First-principles data

When the cesium lithium selenide CsLiSe (P4/nmm) is calculated with PBEsol, the static dielectric constant ε0 is 9.1.
When Sr2Si5N8 (Pmn21) is calculated with r²SCAN, the incompressibility is 169 GPa.
When a cubic AgCl(110)/orthorhombic Ca2SnO4(101) junction is calculated with r2SCAN+rVV10, the interfacial work of separation is 1.07 J/m2, the minimum distance across the interface d_min is 2.16 Å and the interface dipole is 1.83 eV.
Experimentally, GeV4S8 (F-43m) has a bulk modulus of 105 GPa (give or take 4, at room temperature, by x-ray diffraction under pressure, on a powder). We ran r²SCAN on GeV4S8 (F-43m) and found that its incompressibility is 64 GPa.
We ran r²SCAN on the barium titanium oxide BaTiO3 (P21/m) and found that its energy spacing of the two uppermost valence bands is 0.01 eV.
We ran PBEsol on K4ICl3 (Pm-3m) and found that its volume is 33.9 Å^3/atom.
We ran HSE06 on the lanthanum molybdenum nitride LaMoN3 (P21/m) and found that its calculated E_gap is 2.37 eV.
We ran r²SCAN on the strontium gadolinium oxide SrGd2O4 (Pnma) (T = 300 K) and found that its lattice contribution to the thermal conductivity is 3.1 W/mK, its kL (no isotope scattering) is 3.1 W/mK, its phonon thermal conductivity κph in grains of size 100 nm is 2.4 W/mK, its lattice heat diffusivity is 1.3 mm²/s, its volumetric heat capacity at constant volume is 2.35 MJ/(m³ K) and its heat-capacity-weighted phonon–phonon linewidth in per cent of frequency is 3.4.
We ran LDA on MgCs2I2Cl2 (I4/mmm) (-2.25% strain applied along the [100] axis) and found that its minimum optical phonon frequency ω_min at the Γ point (imaginary modes negative) is 36.40 1/cm, its average ε∞ is 3.488 and its n∞ (orientational average) is 1.868.
We ran r2SCAN, with independent particles on the manganese osmium aluminum germanide MnOs2Al3Ge2 (P4/mmm) and found that its thin-film extinction coefficient (k) at λ = 193 nm is 2.61, its real part of the film's complex refractive index at 193 nm is 2.05 and its thickness giving an optical density (OD) of 3 at a wavelength of 193 nm is 40 nm.
When Ga2MnTe3S (P1) (T = 600 K) is calculated with r2SCAN+rVV10, the 50% thermal conductivity accumulation frequency at 100 nm grain size is 38 1/cm and the 90% thermal conductivity accumulation frequency at 100 nm grain size is 73 1/cm.
When MgV4O10·4H2O (P-1) is calculated with r2SCAN+U, the convex hull distance ΔE_hull is 0.0 meV atom⁻¹ and the mass per unit volume is 2.61 g/cc.
We ran r2SCAN with HSE06 band edges on Sb on Sn's site in Ba4Sn3O10 (I4/mmm) (site 4e at 0 0 0.14) (remark: further charges may be stable) and found that its (0/+1) level relative to the valence band maximum is 3.11 eV and its (0/+1) level's depth below the conduction band minimum is 0.01 eV.
When P63mc BeO(11-20) on P42/mnm MgF2(100) is calculated with r2SCAN+rVV10 with HSE06 band edges, the valence-band edge of the film above that of the substrate is 2.48 eV and the conduction-band edge of the film above that of the substrate is 2.45 eV.
When C18H13Br2Cl (C2) is calculated with r2SCAN+rVV10, the energy spacing of the two uppermost valence bands is 0.01 eV.
When the calcium palladium phosphide Ca3Pd4P4 (Immm) is calculated with r²SCAN (remark: metallic, and in good metals electrons carry most of the heat), the ratio of bulk to shear moduli (K/G) is 2.39, the longitudinal elastic wave velocity (vl) is 5.37 km/s, the shear sound velocity is 2.78 km/s, the average elastic wave velocity vm is 3.12 km/s, the θD is 352 K and the minimum lattice contribution to the thermal conductivity is 0.88 W/mK.
We ran PBEsol on the (001) facet of yttrium palladium germanide YPdGe2 (Cmcm) (slab thickness = 6.4 Å) and found that its vacuum work function is 4.13 eV.
We ran r²SCAN on the Sc-Ag-Au compound ScAg3Au (Cm) and found that its C11 is 174 GPa, its C12 is 102 GPa, its C13 is 69.7 GPa, its C22 is 145 GPa, its C23 is 94.6 GPa and its C33 is 159 GPa.
We ran r²SCAN on Sr4GeP (P4/mmm) and found that its nearest-neighbour bond length d(Sr–P) is 3.21 Å and its nearest-neighbour bond length d(Sr–Ge) is 3.24 Å.
When the Ta-Fe-Al compound TaFe6Al5 (P2/m) is calculated with r²SCAN, the mean Bader charge on tantalum atoms is 0.81 e, the mean Bader charge on iron atoms is -1.46 e and the mean Bader charge on aluminum atoms is 1.59 e.
When the magnesium zinc zirconium oxide MgZnZrO4 (Imma) is calculated with r²SCAN, the root-mean-square displacement of magnesium atoms along a at 298 K is 0.073 Å, the rms displacement of Mg along the b axis at 298 K is 0.079 Å, the rms displacement of Mg along c at 298 K is 0.076 Å, the root-mean-square displacement of zinc atoms along a at 298 K is 0.077 Å, the rms displacement of Zn along the b axis at 298 K is 0.078 Å and the rms displacement of Zn along c at 298 K is 0.078 Å.
We ran r2SCAN shifted to the HSE06 gap on CsRbB2F8 (R-3m) and found that its direct absorption edge (α = 1 μm⁻¹) is 10.80 eV, its calculated absorption edge offset above Eg is 0.70 eV, its direct absorption edge (α = 10 μm⁻¹) is 11.34 eV, its optical absorption coefficient for vertical transitions at a wavelength of 589 nm is 0.00 per μm and its maximum theoretical PV efficiency for a 0.5-micrometer-thick absorber (direct absorption only) is 0.0 %.
When 2H-WTe2 (P63/mmc) (temperature: 600, bands: hse06, carriers: electrons, doping: 19) is calculated with strained cells' stresses (r2SCAN+D4), the longitudinal modulus M passed to AMSET is 78 GPa.
We ran r²SCAN on TiVW2 (Fm-3m) and found that its mass per unit volume is 12.84 g/cc, its energy above the lowest-energy combination of other phases is 111 meV atom⁻¹, its energy of cohesion is 6.28 eV per atom and its electronic density of states at the Fermi level N(EF) is 1.14 per eV per atom.